Calculated properties

PET-MAD-S 1.6 (machine-learned potential) predicts that rhombohedral Sc₂TaNbN₄ [R3m] ((1,1) superlattice) has a formation energy per atom of -1.81 eV/atom.
r2SCAN meta-GGA gives hexagonal CrCoAs [P6̄2m] a formation energy per atom of -0.22 eV/atom.
HSE06 hybrid DFT predicts that trigonal Ti₂ZrSe₅Te [P3m1] (remark: doubtful: it includes the strain energy of another functional's geometry) has a formation energy per atom of -1.29 eV/atom.
r2SCAN meta-GGA gives Ni2Zn3Ge [Fd-3m] a formation energy per atom of -0.21 eV/atom.
r²SCAN+U gives Bi3MnO7 [Pm] a formation energy per atom of -1.43 eV/atom.
r²SCAN+D4 predicts that orthorhombic ZrO(SeO₃) [Pnma] has a formation energy per atom of -2.30 eV/atom.
rSCAN gives cubic TiS₂ [Pa3̄] (remark: doubtful: it includes the strain energy of another functional's geometry) a formation energy per atom of -1.20 eV/atom. As measured, TiS2 (P-3m1) has a formation enthalpy of -407 kJ/mol (powder, thermochemical tables of Kubaschewski et al.).
MACE-MPA-0 (a learned potential that was trained on PBE), at its own relaxed structure and not DFT's gives CaAl4O7 [C2/c] a formation energy per atom of -3.01 eV/atom. As measured, it has a formation enthalpy of -950.7 kcal/mol (298 K).
SCAN+rVV10 predicts that tetragonal LaHgSbO [P4/nmm] has a formation energy per atom of -1.82 eV/atom.
DFT (PBEsol) gives Sc3FeSe6 [R-3] a formation energy per atom of -1.21 eV/atom.
DFT (PBEsol) predicts that LaNi4Ag [F-43m] has a formation energy per atom of -0.19 eV/atom.
r²SCAN+rVV10 gives rhombohedral La₈Ge₃AsTe₄ [R3̄m] a formation energy per atom of -1.61 eV/atom.
r2SCAN meta-GGA gives orthorhombic Sc₄GaGeN [Cmcm] a formation energy per atom of -1.14 eV/atom.
DFT (PBEsol) gives tetragonal MnFe₃Ag₂Al₆ [I4mm] a formation energy per atom of -0.27 eV/atom.
MS2 gives PbCl3 [Fm-3m] (remark: doubtful: it includes the strain energy of another functional's geometry) a formation energy per atom of -0.77 eV/atom.
DFT-LDA gives PbZn5Se4Te2 [P3m1] (remark: doubtful: it includes the strain energy of another functional's geometry) a formation energy per atom of -0.37 eV/atom.